Q: What does r2SCAN with HSE06 band edges give for Mg on Sr's site in Sr2MgTeO6 in C2/m?
A: The emission bandwidth at 300 K for electron capture by a center of charge +1 is 0.66 eV.

Task: estimate the r²SCAN result for LaYIr₄ in F4̄3m, No. 216.
Answer: CIE L* 84, CIELAB a* 3, b* (CIELAB color) 5 and colour coordinate C* (CIELAB) 5

Q: What does r²SCAN give for CaSbF₅ in P2₁/c, No. 14?
A: The single-crystal elastic constant C11 is 73.9 GPa, the single-crystal elastic constant C12 is 55.1 GPa, the single-crystal elastic constant C13 is 28.3 GPa, the single-crystal elastic constant C22 is 85.2 GPa, the single-crystal elastic constant C23 is 33.8 GPa and the single-crystal elastic constant C33 is 51.8 GPa.

Task: estimate the r²SCAN result for BaMg₄In₈ in I4/mmm, No. 139.
Answer: TCR at 300 K 0.34 % per K, 77 K resistivity 4.1 μΩ-cm, 8 nm wire resistivity at 300 K along the best of three axes 33 μΩ-cm, current-weighted MFP at 300 K 7.9 nm, transport relaxation time τtr (Drude model, 300 K) 7.4 fs and electronic part of the thermal conductivity at 300 K derived from the electrical resistivity via the W–F law 38 W/m·K

Q: What does r²SCAN give for Au₅In₃ in Cmmm, No. 65?
A: The Au–In nearest-neighbor distance is 2.82 Å and the nearest-neighbour spacing d(Au–Au) is 2.94 Å.

Q: What does r²SCAN give for Y2Ge2O7 in C2/m (remark: without LO-TO splitting)?
A: The highest phonon wavenumber at q = 0 (without LO–TO splitting) is 963 cm^-1.

Task: estimate the r2SCAN+rVV10 result for U2O3Cl4 in C2/m.
Answer: ΔHf -2.71 eV per atom

Q: What does r2SCAN+rVV10 give for Er4Sb3 in I-43d?
A: The optical dielectric constant (real part, 633 nm) is 2.6 and the ε2 at 633 nm is 12.

Task: estimate the r²SCAN result for Cu5Ge2 in R-3m.
Answer: shear modulus of elasticity 18.8 GPa, Young's modulus (Y) 53.7 GPa, Poisson coefficient 0.43, D_calc 8.14 g/cm^3, inverse volume compressibility 125 GPa and universal anisotropic index 49

Q: What does r2SCAN+rVV10 with HSE06 band edges give for a hydrogen interstitial defect in Ba₃InSe₄Br in I4/mcm, No. 140 (Δμ at the growth limit of lowest defect ΔHf)?
A: The defect formation energy at the valence band maximum (q = +1) is 0.03 eV, the defect formation energy at the valence band maximum (q = 0) is 2.67 eV and the defect formation energy at the valence band maximum (q = -1) is 3.96 eV.

Q: What does r2SCAN+rVV10 give for PaBr₁₁ in P1̄, No. 2?
A: The cohesive energy per atom is 2.70 eV per atom, the D_calc is 4.33 g/cm^3 and the energy of formation including the spin-orbit interaction is -0.773 eV per atom.

Q: What does r²SCAN give for La2ThSi3O11 in Pn-3 (along: 1 0 0)?
A: The ideal tensile strength along ⟨100⟩ is 14.1 GPa and the ε at σ_max in tension is 28 %.

Q: What does r2SCAN+rVV10 give for WS2 on GaSe?
A: The interlayer binding energy per unit area is 14.82 meV/Å^2, the interfacial distance is 3.518 Å and the interfacial dipole shift is 0.049 eV.

Task: estimate the r²SCAN result for YPt₂B₂C in I4/mmm, No. 139.
Answer: DOS at the Fermi level 0.37 per eV per atom

Q: What does GGA-PBEsol give for scrutinyite (PbO₂)?
A: The mean atomic volume is 13.7 A^3/atom.
In the lab, it shows a volume of 13.49 Å³/atom (diffraction).

Task: estimate the r²SCAN result for Sc6CO2N2 in C2/m.
Answer: principal EFG component Vzz at the C site 0.59 ×10²¹ V/m², EFG asymmetry parameter η at the C site 0.55, principal EFG component Vzz at the O site -0.80 ×10²¹ V/m², EFG asymmetry parameter η at the O site 0.30, size of the O NMR quadrupolar coupling CQ 0.495 MHz and frequency of the uppermost O NQR line 0.146 MHz

Task: estimate the r²SCAN result for spinel Y₂MgS₄ in Fd3̄m, No. 227.
Answer: magnetization M 0.00 μ_B/atom

Q: What does DFT-LDA give for Ru₂Mn in P3̄m1, No. 164 (in the Fe₂Mn lattice)?
A: The computed Eg is 0.00 eV.

Task: estimate the r2SCAN+rVV10 result for Tl5Te3 in I4/mcm.
Answer: bare plasma frequency ωpl 2.39 eV, r.m.s. Fermi speed 4.85 ×10⁵ m/s, interconnect figure of merit ρλ 45.4 ×10⁻¹⁶ Ω m², min. plasma freq. 1.90 eV, largest intraband plasma frequency 3.15 eV and ρ0λ along the best axis 31.2 ×10⁻¹⁶ Ω m²

Task: estimate the r²SCAN result for Ba₂AuZnGe₂ in P6̄m2, No. 187.
Answer: bare plasma frequency ωpl 3.13 eV, r.m.s. Fermi speed 4.13 ×10⁵ m/s, interconnect figure of merit ρλ 28.2 ×10⁻¹⁶ Ω m², min. plasma freq. 0.50 eV, largest intraband plasma frequency 3.82 eV and ρ0λ along the best axis 19.3 ×10⁻¹⁶ Ω m²

Task: estimate the r2SCAN+rVV10 result for SrThAs₂ in R3̄m, No. 166.
Answer: principal EFG component Vzz at the Sr site -1.44 ×10²¹ V/m², EFG asymmetry parameter η at the Sr site 0.00, size of the Sr NMR quadrupolar coupling CQ 10.6 MHz, frequency of the uppermost Sr NQR line 1.77 MHz, principal EFG component Vzz at the Th site 6.28 ×10²¹ V/m² and EFG asymmetry parameter η at the Th site 0.00

Task: estimate the r2SCAN+rVV10 with HSE06 band edges result for PbSe (110) deposited on InAs (110).
Answer: valence-band edge of PbSe above that of InAs 0.101 eV

Q: What does r2SCAN+rVV10 with dielectric-dependent hybrid r2SCAN band edges give for Ge (110) deposited on cubic CdS (110) (remark: this method missed its lab check)?
A: The conduction-band edge of Ge above that of CdS is 0.08 eV.
As measured, the interface of Ge with CdS has a conduction band offset of 0 eV (in size, amorphous Ge on cleaved CdS, photoemission).

Q: What does r²SCAN give for SbAsO₄ in C2/c, No. 15?
A: The convex hull distance ΔE_hull is 34 meV/atom, the cohesive energy per atom is 4.15 eV per atom, the D_calc is 5.83 g/cm^3 and the energy of formation including the spin-orbit interaction is -1.349 eV per atom.